Computed values

When Sc(Ca) in fluorite calcium difluoride is calculated with hybrid DFT (HSE06), the transition level above valence band (+1/0) is 7.58 eV and the transition level below conduction band (+1/0) is 1.87 eV.

We ran HSE06 + spin-orbit coupling on electrons in BaSr2Hf2O7 [I4/mmm] and found that its Seebeck coefficient at 300 K (doping 1e+18 per cm³) is -471 μV/K, its Seebeck coefficient at 300 K (doping 1e+19 per cm³) is -275 μV/K, its Seebeck coefficient at 300 K (doping 1e+20 per cm³) is -91 μV/K and its Seebeck coefficient at 300 K (doping 1e+21 per cm³) is -19 μV/K.

We ran r²SCAN+rVV10 with HSE06 band edges on monolayer WS2 on Cd(0001) (remark: this method failed a lab check: a barrier's change between two contacts, against spectra) and found that its electron barrier is 0.307 eV and its hole barrier is 1.759 eV.

We ran DFT (r2SCAN) on DyRu2Si2 [I4/mmm, No. 139] and found that its permittivity at 633 nm (ε1) is 5.7 and its permittivity at 633 nm (ε2) is 15.

When rock-salt HgSe [Fm-3m] is calculated with PET-MAD-S 1.6 (machine-learned potential), the energy relative to the P63/mmc structure is 53.68 meV/atom.

When Na2ZnS2 [Ibam, No. 72] (at 300 kelvin) is calculated with DFT (r2SCAN), the lattice thermal conductivity within one 100 nm grain (a) is 1.4 W/(m K), the lattice thermal conductivity within one 100 nm grain (b) is 0.86 W/(m K) and the lattice thermal conductivity within one 100 nm grain (c) is 1.1 W/(m K).

When CsRbNaAlH6 [F-43m, No. 216] is calculated with LAK, the formation energy is -0.35 eV/atom.

We ran r²SCAN+rVV10 on an orthorhombic PtSi (101)/rhombohedral CsICl2 (11-20) stack (remark: this method failed a lab check: work of separation) and found that its work of separation is 1.12 J/m².

When La2Ni2Se5 [P4/mmm, No. 123] is calculated with r²SCAN+rVV10, the magnetic moment is 0.00 μB/atom.

We ran r²SCAN+rVV10 on silver(I) disulfate [P-1, No. 2] and found that its bulk modulus is 47 GPa.

When Mg(Ga) in feldspar-type SrGa2Si2O8 (Wyckoff position 8f (0.13, 0.07, 0.88)) is calculated with r²SCAN with HSE06 band edges (remark: further charges may be stable), the zero phonon line (electron capture at charge 0) is 3.80 eV, the relaxation energy (electron capture at charge 0) is 1.50 eV, the mean phonon energy (electron capture at charge 0) is 70 meV, the classical barrier to nonradiative capture (electron capture at charge 0) is 0.88 eV, the emission peak if radiative (electron capture at charge 0) is 2.30 eV and the emission width at 300 K (electron capture at charge 0) is 0.82 eV.

We ran DFT (r2SCAN) on FePt5Cu2 [I4/mmm] and found that its field gradient Vzz (Fe) is -1.76 ×10²¹ V/m², its field gradient's asymmetry (Fe) is 0.00, its field gradient Vzz (Cu) is -0.06 ×10²¹ V/m², its field gradient's asymmetry (Cu) is 0.00, its quadrupole coupling size (Cu) is 0.343 MHz and its highest NQR line (Cu) is 0.171 MHz.

We ran DFT (r2SCAN) on Ca3Mg8Zn3 [Immm, No. 71] and found that its resistivity times mean free path along worst axis is 17.9 ×10⁻¹⁶ Ω m².

We ran DFT (r2SCAN) on RhGe4P4 [P1, No. 1] and found that its field gradient Vzz (Rh) is 2.23 ×10²¹ V/m² and its field gradient's asymmetry (Rh) is 0.86.

We ran r²SCAN+rVV10 on C12H16N3O2 [C2/c, No. 15] and found that its electron effective mass is 18.00 m_e.

We ran PBEsol+DMFT on Ba2IrCuO6 [I4/m, No. 87] (ε_biax = +2% in the (100) plane) and found that its largest lasting moment of a d shell in the paramagnet is 0.806 μB, its largest instantaneous moment of a d shell is 0.948 μB and its mass enhancement of the quasiparticles is 1.329.

We ran DFT (r2SCAN) on the (010) surface of Li3PS4 [Pmn21] (ending in Li2S2 over PS) and found that its outer atoms move out from slab middle (Li) is -0.33 Å and its outer atoms move out from slab middle (S) is 0.09 Å.

When Tl2Ti2O7 [C2/m] is calculated with r²SCAN+D3(BJ)-ATM, the mean electronic relative permittivity is 4.906 and the long-wavelength refractive index (mean over directions) is 2.215.

We ran DFT (PBEsol) on Ta4Nb2MoW5 [I4mm] and found that its density of states within about 0.4 eV of the Fermi level is 0.718 states/eV per atom, its shear modulus (Hill average) is 84.67 GPa, its Young's modulus (Hill average) is 228.8 GPa, its highest zone-centre vibration of the computed cell is 248.0 cm⁻¹, its energy of mixing from Ta2NbMo3 and Ta2NbW3 in the P4/mmm structure is 0.261 meV/atom and its Poisson's ratio (Hill average) is 0.351.

We ran DFT (PBEsol) on Ba4Zn2Al [R-3m, No. 166] and found that its formation energy is -0.07 eV/atom.

When ScMg5Pd6 [P2/m, No. 10] is calculated with DFT (r2SCAN), the elastic constant (C44) is 54.4 GPa, the elastic constant (C55) is 4.2 GPa, the elastic constant (C66) is 56.7 GPa, the elastic constant (C15) is -0.2 GPa, the elastic constant (C25) is 0.5 GPa and the elastic constant (C35) is 1.2 GPa.

When Hf2TiNbN [P4/mmm, No. 123] is calculated with DFT (PBEsol) (remark: without LO-TO splitting), the highest zone-center phonon is 615 cm-1.

We ran DFT (r2SCAN) on Zr3Zn5 [Cmmm, No. 65] and found that its unscreened plasma energy of free electrons is 3.57 eV, its least unscreened plasma energy over polarisations is 3.34 eV, its lowest plasmon is 14.97 eV, its sunlight absorbed by an opaque piece is 45 %, its daylight through a 10 nm film is 22 % and its width of hyperbolic range is 0.00 eV.

Experiment gives BaV2O5(SeO3) (Pnma) a = 13.929, b = 5.379, c = 8.985 Å (296 K, diffraction, on the paper's own axes). When BaV2O5(SeO3) [Pnma, No. 62] is calculated with revPBE (remark: it relaxed far from the starting structure), the lattice constant a is 13.675 Å, the lattice constant b is 5.444 Å and the lattice constant c is 11.417 Å.